{"compound": "orthorhombic HfNb2O8Zr", "space_group": "Pmm2, orthorhombic", "method": "PET-OMat-S (machine-learned potential)", "GH [GPa]": 68.79, "aggregate Young's modulus Y (VRH) [GPa]": 180.8}
{"compound": "B2 CuPd", "space_group": "Pm-3m, cubic", "system": "5 GPa", "observed": "CuPd (Pm-3m) at ambient pressure: a = 2.988 Å", "method": "DFT (PBEsol)", "unit-cell edge length a [angstrom]": 2.937, "crystallographic density Dx [g/cm³]": 11.14, "average nearest-neighbour interatomic distance [angstrom]": 2.543, "shortest Cu–X distance (X in the first shell) [angstrom]": 2.543, "distance from copper to the furthest atom in its first coordination sphere [angstrom]": 2.543, "volume change [%]": -2.494}
{"compound": "CdCl2-type Br2Cd", "system": "2 GPa", "method": "PBE+D3(BJ)", "volume [A^3/atom]": 26.9}
{"compound": "hcp Mg", "space_group": "P6_3/mmc, hexagonal", "system": "(0001) plane strained biaxially by +1.5%", "observed": "unstrained Mg (P63/mmc): band gap = 0 eV (a metal, no gap)", "method": "PBE+D3", "computed band gap [eV]": 0.00}
{"compound": "CaNH", "space_group": "I4mm", "method": "r2SCAN+rVV10", "computed band gap [eV]": 2.74}
{"compound": "monoclinic BaBe4O5", "space_group": "C2/m, monoclinic", "method": "DFT (r2SCAN)", "crystallographic density Dx [g/cm³]": 4.51, "signed distance to the hull of all other phases (positive above) [meV/atom]": 128, "cohesive energy [eV atom⁻¹]": 5.97}
{"compound": "monoclinic B2F10H2Mg", "space_group": "P2_1/c, monoclinic", "method": "r2SCAN+rVV10", "crystallographic density Dx [g/cm³]": 2.55, "signed distance to the hull of all other phases (positive above) [meV/atom]": 2, "cohesive energy [eV atom⁻¹]": 4.74}
{"compound": "orthorhombic CuLuS2", "space_group": "Pnma, orthorhombic", "method": "r2SCAN+D4", "ΔHf [eV atom⁻¹]": -1.56}
{"compound": "orthorhombic ordered Sn0.25Si0.75O2", "space_group": "Immm, orthorhombic", "method": "rigid-ion Morse (force field)", "volume [A^3/atom]": 9.3}
{"compound": "wurtzite AlN", "space_group": "P6_3mc, hexagonal", "system": "3 GPa", "observed": "AlN (wurtzite, P63mc) at ambient pressure: band gap = 6.2 eV (300 K, direct)", "method": "r2SCAN+D4", "computed smallest valence-to-conduction band gap at the same k-point [eV]": 5.071}
{"compound": "rock-salt MgO", "system": "(001) plane strained biaxially by -1.2%", "observed": "unstrained MgO (rock-salt, Fm-3m): band gap = 7.8 eV (approximate)", "method": "DFT (PBEsol)", "computed band gap [eV]": 4.77}
{"compound": "monoclinic HfN8TiZr6", "space_group": "P2/m, monoclinic", "method": "DFT (PBE)", "remark": "doubtful: it includes the strain energy of another functional's geometry", "ΔHf [eV atom⁻¹]": -1.71}
{"compound": "tetragonal Al5CoY", "space_group": "P4/mmm, tetragonal", "method": "DFT (r2SCAN)", "ΔHf [eV atom⁻¹]": -0.45}
{"compound": "3C-CSi", "observed": "electron mass = 0.31 m_e (zincblende)", "method": "DFT (r2SCAN)", "effective mass of electrons [mₑ]": 0.29}
{"compound": "alpha-SeSn", "system": "two-dimensional structure, 4 monolayers", "method": "rev-vdW-DF2", "remark": "doubtful", "cleavage energy [J m⁻²]": 0.46}
{"compound": "ilmenite-type MnO3Sn", "method": "r2SCAN+rVV10", "crystallographic density Dx [g/cm³]": 6.18, "signed distance to the hull of all other phases (positive above) [meV/atom]": 31, "cohesive energy [eV atom⁻¹]": 5.03}
{"compound": "B1 BaSe", "system": "3 GPa", "observed": "BaSe (NaCl structure, Fm-3m) at ambient pressure: smallest direct gap = 3.66 eV (2 K, at X)", "method": "GW (G0W0 from PBE)", "computed smallest valence-to-conduction band gap at the same k-point [eV]": 3.096}
{"compound": "orthorhombic GaGd2Ni2", "space_group": "Immm, orthorhombic", "method": "DFT (r2SCAN)", "ΔHf [eV atom⁻¹]": -0.50}
{"compound": "rock-salt SeY", "system": "(001) plane strained biaxially by +2%", "method": "DFT (PBEsol)", "density of states N(E) averaged over approximately EF ± 0.2 eV [states/eV per atom]": 0.508, "mean Fermi velocity ⟨vF⟩ [10⁵ m/s]": 8.176, "directionally averaged bare plasma frequency [eV]": 6.319, "intraband plasma frequency ωp (E ∥ ab) [eV]": 6.264, "free-carrier plasma energy in the c direction [eV]": 6.429, "ρ × λ (directional average) [10⁻¹⁶ Ω m²]": 10.75}
{"compound": "trigonal BiBr3", "space_group": "P-31m, trigonal", "system": "two-dimensional structure, layer count 1", "method": "MACE-MPA-0+D3(BJ) (machine-learned potential)", "cleavage energy [J m⁻²]": 0.14}
{"compound": "LaNiAl", "space_group": "P-62m", "system": "(21-30) surface, no spin", "method": "DFT (r2SCAN)", "surface energy per unit area [J m⁻²]": 1.17}
{"compound": "wurtzite ZnS", "space_group": "P63mc", "system": "+1% biaxial strain in the (0001) plane", "method": "PET-OMat-S (machine-learned potential)", "energy difference ΔE with respect to the unstrained lattice [meV/atom]": 1.895, "average in-plane normal stress (+ tensile, − compressive) [GPa]": 1.471}
{"compound": "cubic BaHfS3", "method": "B3LYP", "computed band gap [eV]": 1.87}
{"compound": "tetragonal Li2NaTe3Tl", "space_group": "P4/mmm, tetragonal", "method": "DFT (r2SCAN)", "ΔHf [eV atom⁻¹]": -0.62}